Computed values

At the r2SCAN meta-GGA level, double perovskite Sr2CuIrO6 shows an absolute local spin moment on Cu including SOC of 0.61 μ_B and an absolute local spin moment on Ir including SOC of 1.03 μ_B.
At the r2SCAN with HSE06 band edges level, an O monovacancy in AlWO4 [C2/m, #12] (Wyckoff position 8j (0.15, 0.25, 0.3), chemical potential limit giving the lowest defect formation energy) (remark: further charges may be stable) shows a formation energy for E_F in the middle of the band gap of 1.60 eV.
At the PET-OMat-S (machine-learned potential) level, Mo2NiGa [F-43m] shows a mean atomic volume of 14.4 A^3/atom.
According to r2SCAN meta-GGA, MnAu2Zn6 [C2/m, #12] has a net magnetization of 0.00 Bohr magnetons per atom.
According to r2SCAN meta-GGA, CuHgF7 [C2/c, #15] has a modulus of rigidity (G) of 9 GPa and a Young's modulus E of 24 GPa.
According to HSE06 hybrid DFT, ordered AlP0.6Sb0.4 [R3m, #160] has a heat of formation of -0.47 eV per atom.
According to r2SCAN meta-GGA, the (101) surface of ZrIn3 [I4/mmm] (ending in In over In, In and Zr) has a work function Φ of 4.49 eV.
According to HSE06 hybrid DFT, TiRuRhZn [P4mm] has a density of states within about 0.2 eV of the Fermi energy of 0.364 states/eV per atom and a ⟨v_F⟩ of 5.604 10⁵ m/s.
According to HSE06 hybrid DFT, In4AlPAs4 [R3m] (-3% uniaxial strain along [11-20]) has a frequency of the lowest Γ-point optical mode (negative values denote imaginary frequencies) of 35.06 cm^-1.
At the r2SCAN+rVV10 level, F-43m NbRuSb(110) on I4/mmm Ba2SnO4(001) shows a W_sep of 1.32 J m-2, a d_min (film–substrate) of 1.83 Å and an interface dipole potential step ΔV of 3.11 eV.
At the r2SCAN meta-GGA level, La2CoPdN [P4/mmm, #123] shows an elastic stiffness C11 of 167 GPa, an elastic stiffness C12 of 66.3 GPa, an elastic stiffness C13 of 51.1 GPa, an elastic stiffness C33 of 251 GPa, an elastic stiffness C44 of 21.8 GPa and an elastic stiffness C66 of 42.8 GPa.
At the r2SCAN meta-GGA level, IrBiP [P21/c] shows a first-order pressure coefficient of the electronic gap of 20.0 meV/GPa, a theoretical volume deformation potential of the band gap a_V of -2.83 eV, a theoretical logarithmic volume derivative of the minimum direct bandgap of -2.56 eV and a bulk modulus −V(∂P/∂V) of 141 GPa.
At the HSE06 hybrid DFT level, CdSb-type ZnSb shows a theoretical direct gap E_g^dir of 0.68 eV, a theoretical E_g (with SOC) of 0.44 eV and a theoretical min. direct gap (incl. SOC) of 0.57 eV. In the lab, it shows a band gap of 0.5 eV (298 K).
According to r2SCAN+rVV10 with HSE06 band edges, Al(100) on Lu2O3(110) (remark: this method failed a lab check: a barrier's change between two metals on one substrate) has an n-type Schottky barrier of 1.09 eV and a p-type Schottky barrier of 4.63 eV.
According to HSE06 + spin-orbit coupling, electron transport in ZnCo2Se4 [Fd-3m, #227] has a max. power factor/τ (T = 300 K) of 32 ×10¹⁰ W/(m K² s), a max. power factor/τ (T = 600 K) of 79 ×10¹⁰ W/(m K² s) and a max. power factor/τ (T = 900 K) of 120 ×10¹⁰ W/(m K² s).
According to DFT (PBEsol), L10 PdFe (remark: not the ground state) has a net magnetization of 0.00 Bohr magnetons per atom. Experimentally, Fe0.5Pd0.5 (alloy, Fm-3m) has a saturation moment per atom of 1.586 μB.